Simulation summary

Crystal, Symmetry, System, experiment, Theory, Remark, Result
monoclinic CsKSb2O4, C2, -, -, r²SCAN shifted to the HSE06 gap, -, b-axis refractive index at 589 nm 1.83; n(589 nm) nearly ⊥ bc 1.89; n(589 nm) at 5° from c 2.00
tetragonal actinium copper oxide (Ac2CuO4), I4/mmm, -, -, DFT (r2SCAN), -, minimum copper–oxygen bond distance d_min 1.92 Å; minimum actinium–oxygen bond distance d_min 2.49 Å
tetragonal La2CoO4, I4/mmm, -, -, r²SCAN+U, -, 2p orbital population per O atom (occupied states) 4.9; O 2p-band center vs. VBM (occupied states) -3.30 eV
MnCoGe, P63/mmc, "W substituting for Ge, 1 in 12", -, DFT (r2SCAN), -, average DOS within approximately ±0.4 eV of the Fermi level 0.619 states/eV per atom; degree of spin polarisation around E_F -16.71 %; total magnetic moment per cell 43.78 μ_B; maximum spin magnetic moment on a single atom 3.348 μ_B
rhombohedral Ni3Sn2V(PO4)6, R3, -, -, r²SCAN+U, -, saturation magnetization 0.081 T
tetragonal Ti-Mo-Co compound Ti2MoCo, P4/mmm, -, -, DFT (r2SCAN), -, Ti 3d projected DOS at the Fermi level (states/eV per Ti atom) 0.65; Mo 4d projected DOS at the Fermi level (states/eV per Mo atom) 1.01; Co 3d projected DOS at the Fermi level (states/eV per Co atom) 0.36
monoclinic gadolinium cobalt germanide (Gd2CoGe2), C2/m, -, -, DFT (r2SCAN), -, volume scaling exponent of the magnetic moment 0.19; bulk modulus of elasticity 83.6 GPa
NaBO2, I-42d, -, -, r²SCANh, -, computed energy gap 8.03 eV
cubic Hf-Fe compound HfFe5, F-43m, -, -, PBEsol+DMFT, -, largest long-lived d-shell local moment in the paramagnetic state 2.500 μ_B; max. d-shell μ_inst 2.752 μ_B
rhombohedral Ca-Pd-Cu-Ga compound CaPdCuGa, R3m, -, -, DFT (r2SCAN), -, "CIELAB lightness L* 82; CIELAB a* (+ red, − green) 5; CIELAB yellow-blue coordinate b* 16; chroma C* 16"
wolframite-type ScNbO4, -, 300 K, -, DFT (r2SCAN), -, lattice thermal conductivity along the a axis 8.8 W/(m K); lattice thermal conductivity along the b axis 5.7 W/(m K); κ_L along c 10 W/(m K)
Ba2Ag3InAl4, P-4m2, -, -, DFT (r2SCAN), -, interband ε_2 at 3 eV 10; interband ε_2 at 5 eV 5.2
tetragonal V-Mo-Fe compound V5MoFe4, P4/mmm, -, -, DFT (r2SCAN), -, interband ε_2 at 0.5 eV 73; interband ε_2 at 0.75 eV 40; interband ε_2 at 1 eV 37; interband ε_2 at 1.25 eV 29; interband ε_2 at 1.5 eV 24; interband ε_2 at 2 eV 24
chalcopyrite BeSnAs2, -, "Be-on-Sn antisite defect (Be_Sn), optimal growth conditions for forming the defect", -, r²SCAN with HSE06 band edges, further charges may be stable, "defect formation energy ΔH_D,q (q = 0, E_F = E_V) 1.51 eV; defect formation energy ΔH_D,q (q = -1, E_F = E_V) 1.54 eV; defect formation energy ΔH_D,q (q = -2, E_F = E_V) 1.66 eV"
higher manganese silicide Mn4Si7, -, uniaxial [001] strain of -0.8%, unstrained Mn4Si7 (P-4c2): volume 12.16 Å³/atom (diffraction), DFT (r2SCAN), -, V/N 11.5 Å3/atom
V2MoTe6, C2/m, "-2.25% uniaxial strain along [010], other dimensions held", -, rVV10, without LO-TO splitting, highest phonon wavenumber at q = 0 (without LO–TO splitting) 304 cm-1
orthorhombic Ca-Pd-Bi compound Ca2Pd4Bi3, Cmce, -, -, DFT (r2SCAN), -, interband ε_2 at 3 eV 10; interband ε_2 at 5 eV 7.6
Mg4Pd2Ga5, P2/m, -, -, DFT (r2SCAN), -, ρλ product along the least favorable axis 17.5 ×10⁻¹⁶ Ω m²
triclinic Ba11BiCu6W6O36, P1, element: Bi, -, "a learned potential, harmonic, on a structure that the potential relaxed and DFT didn't", -, "lowest zone-center optical phonon frequency (MLIP, imaginary shown as negative) 42 cm-1; ω_max(Γ) (MLIP, no LO-TO splitting) 851 cm-1; minimum phonon frequency over cell-doubling q-points with a machine-learned interatomic potential (negative values denote imaginary frequencies) 29 cm-1; wavenumber of the largest imaginary mode from a machine-learned force field (written as negative, 0 if absent) 0 cm-1; maximum phonon frequency (machine-learning potential) 975 cm-1; mean phonon frequency ⟨ω⟩ (MLIP) 306 cm-1"
monoclinic palladium scandium sulfide (Pd3Sc2S6), C2/m, -, -, rev-vdW-DF2, -, theoretical density 4.65 g/cc; energy relative to competing phases 167 meV atom⁻¹
tetragonal barium niobium rhodium arsenide (BaNbRhAs2), I-4m2, "(100) surface plane, film thickness 8.2 Å", -, DFT (r2SCAN), -, average DOS within approximately ±0.2 eV of the Fermi level 0.680 states/eV per atom
cubic Y-Mg-In compound Y2MgIn, Fm-3m, -, -, DFT (r2SCAN), -, "real part of the dielectric function at 633 nm 1.2; optical dielectric constant (imaginary part, 633 nm) 25"
orthorhombic magnesium protactinium oxide (MgPa2O6), Pnnm, -, -, DFT (r2SCAN), -, average Mg Bader charge 1.77 e; average Pa Bader charge 2.99 e; average O Bader charge -1.29 e
rhombohedral thorium tantalum carbide (ThTaC2), R-3m, (10-14) surface plane, -, DFT (r2SCAN), -, adsorption energy of CO calculated with the r²SCAN functional -1.925 eV